Simulation summary

- SnSi3 (P-4m2, No. 115), -1.6% uniaxial strain parallel to [100]: PBEsol incompressibility 79 GPa
- Zr4N5 (I4/m, No. 87): r2SCAN incompressibility 210 GPa
- wurtzite InP (P6_3mc, No. 186): PET-OMAD-S (machine-learned potential) incompressibility 64 GPa [lab value: InP (F-43m): bulk modulus 72.9 GPa]
- KTl2(CO3)Cl (P6_3/mmc, No. 194): r2SCAN+rVV10 incompressibility 28 GPa
- Ta2CoBe3 (P6_3/mmc, No. 194): r2SCAN incompressibility 181 GPa
- LiRuAl2 (Fm-3m, No. 225): PET-OMAD-S (machine-learned potential) incompressibility 118 GPa
- D022 TaNi3 (I4/mmm, No. 139): PET-OMAD-S (machine-learned potential) incompressibility 225 GPa
- HgZn2S3 (I-4m2, No. 119): PET-OMat-S (machine-learned potential) incompressibility 61 GPa
- NiTeO3 (Pnma, No. 62): r2SCAN incompressibility 118 GPa
- AuAlS2 (P6_3/mmc, No. 194): r2SCAN incompressibility 88 GPa
- Ga2AlP2As (Cm, No. 8): PET-OMat-S+D3(BJ) (machine-learned potential) incompressibility 78 GPa
- B1 CaS: PBE incompressibility 57 GPa [lab value: bulk modulus 64 GPa (high-pressure equation of state)]
- Hf2ZrNbN4 (I-4m2): PBEsol incompressibility 290 GPa
- Ti2Mo2N3 (R-3m, No. 166): r2SCAN incompressibility 309 GPa
- B2NP (P3m1, No. 156), +2.4% uniaxial strain parallel to [1-100]: PBEsol incompressibility 207 GPa
- CoNiAl2 (P4/mmm), no spin: r2SCAN incompressibility 187 GPa
- AgAl5 (P2/m): PBEsol incompressibility 88 GPa
- SrPb3S2Se2 (R-3m): PET-OMAD-S (machine-learned potential) incompressibility 49 GPa
- Tm3Lu3PtBi2 (P-62m, No. 189): r2SCAN incompressibility 70 GPa
- rocksalt LiCl (Fm-3m, No. 225): PBE incompressibility 32 GPa [lab value: bulk modulus 32.4 GPa]
- BaHfAl4 (F-43m, No. 216): MACE-MPA-0 (machine-learned potential) incompressibility 75 GPa
- Os3Si4As3 (Im-3m, No. 229): r2SCAN+rVV10 incompressibility 201 GPa
- hexagonal-diamond Ge: PET-OMAD-S (machine-learned potential) incompressibility 60 GPa [lab value: Ge (diamond cubic, Fd-3m): bulk modulus 77 GPa]
- InGa2Sb3 (I-4m2, No. 119): PBE incompressibility 43 GPa